Calculated properties

When AgCoCl3 [P3m1] is calculated with r2SCAN+rVV10, the cell volume per atom is 20.8 A^3/atom.
We ran PBEsol on tetragonal BaAgTeF [P4/nmm] and found that its cell volume per atom is 23.8 A^3/atom.
When trigonal Zr2PTe2 [P-3m1] is calculated with optB86b-vdW, the cell volume per atom is 25.2 A^3/atom.
When trigonal InGaAlP3 [P3m1] (+0.8% [0001] uniaxial strain) is calculated with PET-OMAD-S+D3(BJ) (machine-learned potential), the cell volume per atom is 21.4 A^3/atom.
We ran PET-OMat-S (machine-learned potential) on BN [F-43m] and found that its cell volume per atom is 5.9 A^3/atom. In experiments on BN (F-43m), the volume is 5.91 Å³/atom (diffraction).
When PtCu2 [Fd-3m] is calculated with PBEsol, the cell volume per atom is 12.4 A^3/atom.
We ran r2SCAN+D3(BJ) on cubic Ag3Sn [Pm-3m] and found that its cell volume per atom is 18.4 A^3/atom. When Ag3Sn (Pmmn) is measured, the volume is 18.49 Å³/atom (diffraction).
We ran PBE on orthorhombic potassium tetrafluoroargentate(II) [Cmce] and found that its cell volume per atom is 18.5 A^3/atom. In the lab, it shows a volume of 17.95 Å³/atom (200 K, diffraction).
When Sr3Cd2Zn4Ga6 [I4/mmm] is calculated with r²SCAN, the cell volume per atom is 21.2 A^3/atom.
When ScInAlN3 [P3m1] is calculated with LDA, the cell volume per atom is 10.4 A^3/atom.
When tetragonal HfAl7 [P4/mmm] is calculated with r2SCAN+rVV10, the cell volume per atom is 16.4 A^3/atom.
We ran PBE on akimotoite (magnesium metasilicate) [R-3] (pressurized to 9 GPa) and found that its cell volume per atom is 8.7 A^3/atom. As measured, MgSiO3 (R-3) at ambient pressure has a volume of 8.75 Å³/atom (diffraction).
We ran PBEsol on cubic zinc sulphide and found that its cell volume per atom is 19.2 A^3/atom. As measured, it has a volume of 19.84 Å³/atom (diffraction).
When rhombohedral hafnium diselenide [R-3m] is calculated with optB86b-vdW, the cell volume per atom is 25.6 A^3/atom.
When cubic La2MnTiO6 [Fm-3m] is calculated with r2SCAN+U, the cell volume per atom is 12.6 A^3/atom.
We ran r²SCAN on La2ThPt3Ge3 [Amm2] and found that its cell volume per atom is 22.8 A^3/atom.
When monoclinic Co2TiAl4 [Cm] (-0.75% [001] uniaxial strain) is calculated with LDA, the cell volume per atom is 12.7 A^3/atom.
When rhombohedral KO3Br [R3m] (biaxially strained by +2.4% in the (0001) plane) is calculated with r²SCAN, the cell volume per atom is 17.1 A^3/atom. Experimentally, unstrained KO3Br (R3m) has a volume of 16.95 Å³/atom (diffraction).
When LiTl3Br6 [Fm-3m] is calculated with r2SCAN+rVV10, the cell volume per atom is 30.4 A^3/atom.
When orthorhombic perovskite sodium manganese trifluoride is calculated with r2SCAN+U, the cell volume per atom is 12.6 A^3/atom. In the lab, it shows a volume of 12.76 Å³/atom (diffraction).
When tetragonal ZrTi2Ga4 [I4/mmm] is calculated with r²SCAN, the cell volume per atom is 16.5 A^3/atom.
When 3C-silicon carbide [F-43m] (-0.8% [110] uniaxial strain) is calculated with GFN1-xTB (tight binding), the cell volume per atom is 11.2 A^3/atom. In the lab, unstrained SiC (F-43m) shows a volume of 10.35 Å³/atom (diffraction).
We ran r²SCAN on monoclinic Li5CuO4 [C2/m] and found that its cell volume per atom is 9.4 A^3/atom.
We ran PBEsol on cubic Sr3CaO4 [Pm-3m] and found that its cell volume per atom is 16.2 A^3/atom.
When cubic Ba2CrOsO6 [Fm-3m] is calculated with r2SCAN+U, the cell volume per atom is 12.7 A^3/atom.
We ran r²SCAN on triclinic BaMn2SbO6 [P1] and found that its cell volume per atom is 12.6 A^3/atom.
We ran PBEsol on trigonal RuIrAgTi [P3m1] and found that its cell volume per atom is 14.9 A^3/atom.
We ran r2SCAN+rVV10 on orthorhombic CsYBeSe3 [Cmcm] and found that its cell volume per atom is 28.6 A^3/atom.
When NaTl-type LiGa (biaxially strained by -1% in the (001) plane) is calculated with PBE, the cell volume per atom is 15.5 A^3/atom. When unstrained LiGa (Fd-3m) is measured, the volume is 14.67 Å³/atom (diffraction).
When SiGe [P-6m2] is calculated with r²SCAN, the cell volume per atom is 21.3 A^3/atom.
When Rb2(N3)Br [I4/mmm] is calculated with PBEsol, the cell volume per atom is 24.0 A^3/atom.
We ran r2SCAN+rVV10 on hexagonal CsScO2 [P6_3/mmc] and found that its cell volume per atom is 15.9 A^3/atom.